DFT results

CI₄ (carbon tetraiodide) (C2/c), at 8 GPa by r2SCAN+D3(BJ) -> calculated energy gap 0.5 eV
LaRhBN (P4/nmm) by SCAN -> calculated energy gap 0.0 eV
Al₅As₃Se₃ (Pmm2) by DD-RSH-CAM with spin-orbit coupling -> calculated energy gap 2.4 eV
Pb7SnS6Se2 (P2/m), +3% biaxial strain in the (100) plane by HSE06 -> calculated energy gap 0.5 eV
Li₃Bi₅(PO₄)₆ (P1) by HSE06 -> calculated energy gap 5.7 eV
Sc₂InGa₂N₅ (C2/m) by GW (G0W0 from HSE06) -> calculated energy gap 3.3 eV
CuInSnS4 (I-4) by HSE12s -> calculated energy gap 2.0 eV; vs experimental value: CuInSnS4 (I-4): band gap = 1.4 eV (nanostructure, UV-vis absorption)
Na₁₄Mn₂O₉ (P-3) by HSE06 -> calculated energy gap 2.0 eV
CuPtGaO₄ (Imma) by r²SCAN -> calculated energy gap 0.5 eV
Zr₆RhNi (Pm-3) by HSE06 -> calculated energy gap 0.0 eV
Ra₂PoF₈ (Imm2) by HSE06 -> calculated energy gap 6.5 eV
TaCoGe (F-43m) by HSE06 -> calculated energy gap 1.8 eV
NaCaTlSn (F-43m) by HSE06 -> calculated energy gap 0.4 eV
Zn₆Hg₂S₆TeSe (Imm2), +1.6% biaxial strain in the (001) plane by HSE06 -> calculated energy gap 1.7 eV
CdAu₂Sn (Pm) by HSE12 -> calculated energy gap 0.0 eV
La2NiRuO6 (P21/c) by r2SCANh -> calculated energy gap 1.2 eV
CeGdO₂Br₂ (P4mm) by r2SCAN+rVV10 -> calculated energy gap 0.5 eV
COS (carbonyl sulfide) (R3m), at 1 GPa by QSGW -> calculated energy gap 9.0 eV
Bi₀.₇₅Sb₀.₂₅O₂ (C2/c), randomly mixed alloy by HSE06 -> calculated energy gap 2.0 eV
SrRu₂Sb₂ (I4/mmm) by HSE06 -> calculated energy gap 0.0 eV
Rb₆Te₂SeS (P3) by DD-RSH-CAM -> calculated energy gap 3.7 eV
InGaMo2O8 (P-3m1) by r2SCAN+U -> calculated energy gap 3.4 eV
YSc3Rh4 (R-3m) by r²SCAN -> calculated energy gap 0.0 eV
Sr3Lu4O9 (R3) by r²SCAN -> calculated energy gap 3.6 eV